Calculated properties

PBEsol predicts that Cu2YMg in P6_3/mmc, hexagonal has a min. optical phonon freq. at Γ (imag. as negative) of 80.37 cm-1, an average linear thermal expansion coefficient at 300 K of 15.23 ×10⁻⁶ K⁻¹, a Grüneisen parameter at 300 K of 1.602, a heat capacity C_p at 300 K of 99.04 J/(mol K) and a third-law entropy at 298.15 K of 145.84 J/(mol K).
PBEsol predicts that Mg2Si2P3As in C2, monoclinic has a min. optical phonon freq. at Γ (imag. as negative) of 98.32 cm-1, an average linear thermal expansion coefficient at 300 K of 2.597 ×10⁻⁶ K⁻¹, a Grüneisen parameter at 300 K of 0.333, a heat capacity C_p at 300 K of 169.92 J/(mol K) and a third-law entropy at 298.15 K of 196.08 J/(mol K).
PBEsol predicts that AlGaCo2 in P4/mmm, tetragonal has a min. optical phonon freq. at Γ (imag. as negative) of 195.2 cm-1, an average linear thermal expansion coefficient at 300 K of 10.23 ×10⁻⁶ K⁻¹, a Grüneisen parameter at 300 K of 1.840, a heat capacity C_p at 300 K of 91.96 J/(mol K) and a third-law entropy at 298.15 K of 99.48 J/(mol K).
PET-OMAD-S (machine-learned potential) predicts that AlB2N3 in Imm2, orthorhombic has a min. optical phonon freq. at Γ (imag. as negative) of 339.0 cm-1, an average linear thermal expansion coefficient at 300 K of 2.546 ×10⁻⁶ K⁻¹, a Grüneisen parameter at 300 K of 0.830, a heat capacity C_p at 300 K of 69.36 J/(mol K) and a third-law entropy at 298.15 K of 38.028 J/(mol K).
r²SCAN predicts that MoW2Si6 in C222, orthorhombic has a min. optical phonon freq. at Γ (imag. as negative) of 162.0 cm-1, an average linear thermal expansion coefficient at 300 K of 6.843 ×10⁻⁶ K⁻¹, a Grüneisen parameter at 300 K of 1.807, a heat capacity C_p at 300 K of 192.87 J/(mol K) and a third-law entropy at 298.15 K of 189.45 J/(mol K).
PBEsol gives delafossite CuScO2 in R-3m, rhombohedral a min. optical phonon freq. at Γ (imag. as negative) of 131.6 cm-1, a linear thermal expansion coefficient perpendicular to the c axis at 300 K of 5.918 ×10⁻⁶ K⁻¹, a linear thermal expansion coefficient parallel to the c axis at 300 K of -2.720 ×10⁻⁶ K⁻¹, a Grüneisen parameter at 300 K of 0.494, a heat capacity C_p at 300 K of 78.76 J/(mol K) and a third-law entropy at 298.15 K of 88.56 J/(mol K).
PBEsol gives Mg5S4Se in I4/mmm, tetragonal a min. optical phonon freq. at Γ (imag. as negative) of 76.71 cm-1, an average linear thermal expansion coefficient at 300 K of 15.25 ×10⁻⁶ K⁻¹, a Grüneisen parameter at 300 K of 1.641, a heat capacity C_p at 300 K of 232.7 J/(mol K) and a third-law entropy at 298.15 K of 278.2 J/(mol K).
PET-OMAD-S (machine-learned potential) gives Sc4Sb3Se in Pm-3m a min. optical phonon freq. at Γ (imag. as negative) of 61.46 cm-1, an average linear thermal expansion coefficient at 300 K of 14.28 ×10⁻⁶ K⁻¹, a Grüneisen parameter at 300 K of 1.853, a heat capacity C_p at 300 K of 193.92 J/(mol K) and a third-law entropy at 298.15 K of 276.96 J/(mol K).
PET-OMAD-S (machine-learned potential) predicts that orthorhombic SrF2 has a min. optical phonon freq. at Γ (imag. as negative) of 54.41 cm-1, an average linear thermal expansion coefficient at 300 K of 22.80 ×10⁻⁶ K⁻¹, a Grüneisen parameter at 300 K of 1.773, a heat capacity C_p at 300 K of 70.68 J/(mol K) and a third-law entropy at 298.15 K of 86.82 J/(mol K). As measured, SrF2 (CaF2 structure, Fm-3m) has a Grüneisen parameter of 1.62 (thermodynamic). As measured, SrF2 (Fm-3m) has a heat capacity of 69.9 J/(mol K) (polycrystal, cast) and a standard entropy of 82.1 J/(mol K) (298 K). As measured, SrF2 (fluorite, Fm-3m) has a linear thermal expansion coefficient of 18.4 10⁻⁶/K (300 K).
r²SCAN gives RuGa2 in Fddd a min. optical phonon freq. at Γ (imag. as negative) of 77.56 cm-1, an average linear thermal expansion coefficient at 300 K of 10.12 ×10⁻⁶ K⁻¹, a Grüneisen parameter at 300 K of 1.954, a heat capacity C_p at 300 K of 71.16 J/(mol K) and a third-law entropy at 298.15 K of 91.23 J/(mol K). In experiments on it, the heat capacity is 72.15 J/(mol K) (polycrystal, 300 K, laser flash).
PET-OMAD-S (machine-learned potential) gives AlGaO3 in R3c, rhombohedral a min. optical phonon freq. at Γ (imag. as negative) of 192.0 cm-1, an average linear thermal expansion coefficient at 300 K of 6.643 ×10⁻⁶ K⁻¹, a Grüneisen parameter at 300 K of 1.386, a heat capacity C_p at 300 K of 88.95 J/(mol K) and a third-law entropy at 298.15 K of 69.15 J/(mol K).
PET-OMAD-S (machine-learned potential) predicts that Al4N3P in Cm, monoclinic has a min. optical phonon freq. at Γ (imag. as negative) of 149.6 cm-1, an average linear thermal expansion coefficient at 300 K of 3.457 ×10⁻⁶ K⁻¹, a Grüneisen parameter at 300 K of 0.669, a heat capacity C_p at 300 K of 140.64 J/(mol K) and a third-law entropy at 298.15 K of 113.76 J/(mol K).
PET-OMAD-S (machine-learned potential) predicts that PtRu in P4/nmm, tetragonal has a min. optical phonon freq. at Γ (imag. as negative) of 92.88 cm-1, an average linear thermal expansion coefficient at 300 K of 7.514 ×10⁻⁶ K⁻¹, a Grüneisen parameter at 300 K of 2.321, a heat capacity C_p at 300 K of 48.18 J/(mol K) and a third-law entropy at 298.15 K of 67.76 J/(mol K).
r²SCAN predicts that TaBa2ScO6 in Amm2, orthorhombic has a min. optical phonon freq. at Γ (imag. as negative) of 87.48 cm-1, an average linear thermal expansion coefficient at 300 K of 5.865 ×10⁻⁶ K⁻¹, a Grüneisen parameter at 300 K of 0.998, a heat capacity C_p at 300 K of 204.7 J/(mol K) and a third-law entropy at 298.15 K of 235.7 J/(mol K).
PBEsol predicts that CuCdAlS3 in Cm has a min. optical phonon freq. at Γ (imag. as negative) of 58.65 cm-1, an average linear thermal expansion coefficient at 300 K of 5.689 ×10⁻⁶ K⁻¹, a Grüneisen parameter at 300 K of 0.725, a heat capacity C_p at 300 K of 133.62 J/(mol K) and a third-law entropy at 298.15 K of 183.12 J/(mol K).
PET-OMAD-S (machine-learned potential) predicts that BeCuGaSe3 in Cm has a min. optical phonon freq. at Γ (imag. as negative) of 66.88 cm-1, an average linear thermal expansion coefficient at 300 K of 7.842 ×10⁻⁶ K⁻¹, a Grüneisen parameter at 300 K of 0.868, a heat capacity C_p at 300 K of 135.60 J/(mol K) and a third-law entropy at 298.15 K of 191.28 J/(mol K).
PBEsol predicts that Sc3Zr in P4/mmm has a min. optical phonon freq. at Γ (imag. as negative) of 102.7 cm-1, an average linear thermal expansion coefficient at 300 K of 9.281 ×10⁻⁶ K⁻¹, a Grüneisen parameter at 300 K of 0.985, a heat capacity C_p at 300 K of 100.60 J/(mol K) and a third-law entropy at 298.15 K of 145.68 J/(mol K).
PBEsol predicts that Al2Ga2InSb5 in Imm2, orthorhombic has a min. optical phonon freq. at Γ (imag. as negative) of 39.52 cm-1, an average linear thermal expansion coefficient at 300 K of 4.366 ×10⁻⁶ K⁻¹, a Grüneisen parameter at 300 K of 0.509, a heat capacity C_p at 300 K of 235.2 J/(mol K) and a third-law entropy at 298.15 K of 381.0 J/(mol K).
PBEsol predicts that IrAsTe in P2_13, cubic has a min. optical phonon freq. at Γ (imag. as negative) of 100.0 cm-1, an average linear thermal expansion coefficient at 300 K of 6.118 ×10⁻⁶ K⁻¹, a Grüneisen parameter at 300 K of 1.468, a heat capacity C_p at 300 K of 70.65 J/(mol K) and a third-law entropy at 298.15 K of 93.51 J/(mol K).
PET-OMAD-S (machine-learned potential) predicts that Al2InP3 in Imm2, orthorhombic has a min. optical phonon freq. at Γ (imag. as negative) of 82.69 cm-1, an average linear thermal expansion coefficient at 300 K of 3.517 ×10⁻⁶ K⁻¹, a Grüneisen parameter at 300 K of 0.499, a heat capacity C_p at 300 K of 128.58 J/(mol K) and a third-law entropy at 298.15 K of 152.58 J/(mol K).
PET-OMAD-S (machine-learned potential) predicts that Zr2Si in I4/mcm, tetragonal has a min. optical phonon freq. at Γ (imag. as negative) of 134.6 cm-1, an average linear thermal expansion coefficient at 300 K of 9.067 ×10⁻⁶ K⁻¹, a linear thermal expansion coefficient perpendicular to the c axis at 300 K of 5.900 ×10⁻⁶ K⁻¹, a linear thermal expansion coefficient parallel to the c axis at 300 K of 15.40 ×10⁻⁶ K⁻¹, a Grüneisen parameter at 300 K of 1.525 and a heat capacity C_p at 300 K of 69.60 J/(mol K).
PBEsol predicts that GeSiN2O in Cc has a min. optical phonon freq. at Γ (imag. as negative) of 164.1 cm-1, an average linear thermal expansion coefficient at 300 K of 2.572 ×10⁻⁶ K⁻¹, a Grüneisen parameter at 300 K of 0.370, a heat capacity C_p at 300 K of 77.30 J/(mol K) and a third-law entropy at 298.15 K of 67.15 J/(mol K).
PBEsol predicts that Rh2Ir in Immm has a min. optical phonon freq. at Γ (imag. as negative) of 145.2 cm-1, an average linear thermal expansion coefficient at 300 K of 6.934 ×10⁻⁶ K⁻¹, a Grüneisen parameter at 300 K of 2.324, a heat capacity C_p at 300 K of 73.89 J/(mol K) and a third-law entropy at 298.15 K of 95.79 J/(mol K).
PBEsol gives InIr2Mg in Fm-3m, cubic a min. optical phonon freq. at Γ (imag. as negative) of 128.9 cm-1, an average linear thermal expansion coefficient at 300 K of 9.060 ×10⁻⁶ K⁻¹, a Grüneisen parameter at 300 K of 2.009, a heat capacity C_p at 300 K of 95.48 J/(mol K) and a third-law entropy at 298.15 K of 135.80 J/(mol K).